Calculated properties

CaMgO2 (P4/mmm)
functional: PBE+D3
average volume per atom: 12.1 Å3/atom

GeTeTh (P4/nmm)
functional: r²SCAN+rVV10
average volume per atom: 27.4 Å3/atom

Cu₂RbS₄V (Ama2)
functional: r²SCAN+rVV10
average volume per atom: 22.1 Å3/atom
expt.: volume = 22.71 Å³/atom (293 K, diffraction)

O₂Pa (Fm3̄m)
functional: GGA-PBE
average volume per atom: 13.5 Å3/atom
expt.: volume = 14.00 Å³/atom (diffraction)

B₂Ni₃U (P6/mmm)
functional: r²SCAN
average volume per atom: 11.1 Å3/atom

BrClPd (P2/c), (2,2) superlattice
functional: rev-vdW-DF2
average volume per atom: 25.5 Å3/atom

Sn2TeS6 (C2/m), no spin
functional: GGA-PBE
average volume per atom: 28.2 Å3/atom

AgIr (P4/mmm)
functional: LDA
remark: doubtful
average volume per atom: 15.0 Å3/atom

GaGeHSr (P3m1), +1% equibiaxial strain in (0001)
functional: GGA-PBEsol
average volume per atom: 18.8 Å3/atom

F₁₁S₈Sm₉ (Imm2)
functional: r²SCAN
average volume per atom: 16.7 Å3/atom

CsCl-type AgLa (Pm3̄m)
functional: GGA-PBE
average volume per atom: 28.1 Å3/atom
expt.: volume = 26.58 Å³/atom (diffraction)

HINa₂S (R3m)
functional: HSE06+D3
average volume per atom: 21.7 Å3/atom